Bi3Hf4 (I-43d, no. 220) by r2SCAN meta-GGA → formation energy -0.11 eV per atom
Ba3Na3Sb2As (P-62m, no. 189) by HSE06 hybrid DFT → calculated band gap 1.25 eV
Zr3Co2Rh (Cmmm) by r2SCAN meta-GGA → magnetisation 0.31 T, spin polarisation at Fermi level 54 %
CoNb (Pnma, no. 62) by r2SCAN meta-GGA → states at the Fermi level 0.44 per eV per atom
AlSrSiN3 (P2_1, no. 4) by HSE06 hybrid DFT → calculated least direct gap 4.76 eV, density 4.20 g/cm³, energy above competing phases 6 meV/atom [measured: AlSrSiN3 (orthorhombic, Cmc21): density 4.145 g/cm³ (calculated from X-ray cell)]
trigonal HfSe2(0001)/cubic ScPdSb(110) by r²SCAN+rVV10 with HSE06 band edges → valence offset (film less substrate) -0.68 eV, conduction offset (film less substrate) -0.08 eV
Sr3Ba3As4P2 (P-62m, no. 189), conduction-band electrons by HSE06 + spin-orbit coupling → Seebeck coefficient at 300 K (doping 1e+18 per cm³) -405 μV/K, Seebeck coefficient at 300 K (doping 1e+19 per cm³) -216 μV/K, Seebeck coefficient at 300 K (doping 1e+20 per cm³) -79 μV/K, Seebeck coefficient at 300 K (doping 1e+21 per cm³) -28 μV/K
TiMg14CaO16 (P4/mmm, no. 123) by r²SCAN+U → electron density of states mass 0.37 m_e, effective density of conduction states at 300 K 5.5e+18 per cm³, distance to the next conduction band of its spin 0.51 eV, hole mass 48 m_e, hole density of states mass 17 m_e, effective density of valence states at 300 K 1.7e+21 per cm³
omega-Fe by HSE06 hybrid DFT → lowest optical phonon at the zone centre (negative if imaginary) -39.02 cm⁻¹
1L MoSi2N4 contacted by Sn(101) by r²SCAN+rVV10 → unrelaxed work of separation 0.294 J/m², spacing 3.424 Å, work function of the contact 4.258 eV, change of vacuum level on adding the sheet -0.316 eV
ordered Bi2Se1.5S1.5 (Pmc2_1, no. 26), positive charge carriers (holes) by r²SCAN + spin-orbit coupling (remark: The undoped crystal's own electrons and holes change the coefficient by 10 μV/K or more up to 10¹⁹ per cm³ at 900 K, and the second set's often at heavier doping and lower temperature too. Those values hang on the gap, and on giving electrons and holes the same relaxation time. r2SCAN usually makes a gap too narrow. HSE06 gives these bands a gap of 1.11 eV) → highest power factor over relaxation time (300 K) 5.0 ×10¹⁰ W/(m K² s), highest power factor over relaxation time (600 K) 11 ×10¹⁰ W/(m K² s), highest power factor over relaxation time (900 K) 20 ×10¹⁰ W/(m K² s)
SiNBr (Pbca) by rev-vdW-DF2 → net magnetic moment 0.00 μB per atom
ordered Ga0.75Al0.25N (P3m1, no. 156), +2.4% (0001) biaxial strain by r2SCAN meta-GGA → lattice constant a 3.243 Å, lattice constant c 10.17 Å, density 5.236 g/cm³, mean distance to the nearest neighbour 1.946 Å, shortest distance from Al to its first shell of neighbours 1.895 Å, longest distance from Al to its first shell of neighbours 1.948 Å
VP4O12 (P2_1, no. 4) by r²SCAN+U → energy above hull 20 meV/atom, density 2.47 g/cm³
GaCa11Sb9 (Iba2, no. 45) by r²SCAN+rVV10 → nearest neighbours (Ga–Sb) 2.76 Å, nearest neighbours (Sb–Sb) 2.85 Å, nearest neighbours (Ca–Sb) 3.03 Å
Tl3NbS4 (P-1) by r²SCAN+rVV10 → volume 27.9 Å³ per atom
RbH3P2O6 (P-1) by r2SCAN meta-GGA → static dielectric constant 8.0
Ga2SiTe (I-42d) by HSE06 hybrid DFT → formation energy -0.21 eV per atom
ZnMg2N2 (I4/mmm, no. 139) by r2SCAN meta-GGA → calculated smallest direct gap 0.838 eV
ZrTiNb (C2/m) by r2SCAN meta-GGA → states at the Fermi level per eV per atom of its element (Zr 4d) 0.96, states at the Fermi level per eV per atom of its element (Ti 3d) 1.09, states at the Fermi level per eV per atom of its element (Nb 4d) 0.91
CdI2-type SiS2, ε_[11-20] = -1%, uniaxial by optB88-vdW → volume 18.4 Å³ per atom [measured: unstrained SiS2 (I-42d): volume 21.34 Å³/atom (diffraction)]
GaTi2C (R-3m, no. 166), (11-20) surface plane, 4.6 Å thick layer by r²SCAN+SOC → work function 3.68 eV
PNF2 (Cmc21), interstitial F, in the growth that favours it most by r²SCAN+rVV10 with HSE06 band edges → formation energy with Fermi level at valence band top (charge 0) 2.36 eV, formation energy with Fermi level at valence band top (charge -1) 5.69 eV
CrCuAgF6 (C2/c, no. 15), (110) surface plane, top layer Cu (out of CuCrF), then 2 F (out of 3 F), F (out of 3 F), CrF (out of CuCrF) and F, from the bulk band edges by HSE06 hybrid DFT → surface ionization energy 5.98 eV
Au5Si3 (P2/m, no. 10) by r2SCAN meta-GGA → volume 19.5 Å³ per atom
Ir2RuY4 (R-3m, no. 166), neutral Ir self-interstitial, pure-element reservoirs, 28-atom supercell by r²SCAN+SOC (remark: doubtful: it includes the strain energy of another functional's geometry) → formation energy -1.04 eV
Pd3Ta (Pmmn, no. 59), using the TaNi3 cell parameters by DFT (PBEsol) → lowest optical phonon at the zone centre (negative if imaginary) 154.1 cm⁻¹
Bi(0001) deposited on polar orthorhombic hafnia-structured ZrO2(100) by r²SCAN+rVV10 → spacing 2.37 Å
NbRb2I5Br (I4mm, no. 107) by HSE06 hybrid DFT → calculated band gap 1.42 eV
Ga2TeSe2 (Cc, no. 9), positive charge carriers (holes) by r²SCAN + spin-orbit coupling → Seebeck coefficient at 300 K (doping 1e+18 per cm³) 470 μV/K, Seebeck coefficient at 300 K (doping 1e+19 per cm³) 278 μV/K, Seebeck coefficient at 300 K (doping 1e+20 per cm³) 120 μV/K, Seebeck coefficient at 300 K (doping 1e+21 per cm³) 42 μV/K
ordered Pd3Sn0.75Ge0.25 (P4/mmm, no. 123) by r2SCAN meta-GGA → states at the Fermi level 0.22 per eV per atom
NbWFe2Co8 (P-4m2) by r2SCAN meta-GGA → density of states within about 0.4 eV of the Fermi level 1.041 states/eV per atom, spin polarisation near the Fermi level -50.52 %, largest spin moment on one atom 2.902 μB